Crystal	Space group	System	Method	Remark	Result	observed
Ac3Cu2AlO9	P-3m1	-	r²SCAN	-	size of the spin moment per copper atom with spin-orbit interaction included 0.80 μ_B	-
Bi2S2Se	R-3m	+0.8% uniaxial strain along [1-100]	LDA (VWN)	-	theoretical electronic band gap 0.64 eV	-
VMn3Ir12	P4/mmm, no. 123	-	r²SCAN	-	main component Vzz of the EFG tensor at V -0.14 ×10²¹ V/m²; ηQ(V) 0.00; magnitude of the V quadrupole coupling constant 0.180 MHz; highest V NQR frequency 0.038 MHz	-
Ti2TeSe	P21/c, no. 14	-	r²SCAN	-	Fermi-level density of states g(EF) in the presence of SOC 0.56 per eV per atom	-
rubidium ferrite	P41212, no. 92	-	r²SCAN+U	-	cell volume per atom 17.3 A^3/atom	RbFeO2 (Pbca): volume 16.86 Å³/atom (298 K, diffraction)
MoIrNi	P21/m, no. 11	-	vdW-DF-C09	-	density of states N(E) averaged over approximately EF ± 0.2 eV 0.756 states/eV per atom	-
Al-Si-O-N glass (cation ratio Al:Si = 50:50, N/(N+O) = 0.35)	-	-	r²SCAN+rVV10	a learned potential made the glass	κ_min (Cahill-Pohl, 300 K) 1.4 W m⁻¹ K⁻¹; Cahill minimum lattice thermal conductivity κ_min at high temperature 1.9 W m⁻¹ K⁻¹; longitudinal speed of sound 8.23 km s⁻¹; vT 4.65 km s⁻¹	-
ZnPb2SnS4	C2/m, no. 12	-	r²SCAN	doubtful: it relaxed to a cell whose proportions differ from the given one's by over 8%	B0 30 GPa	-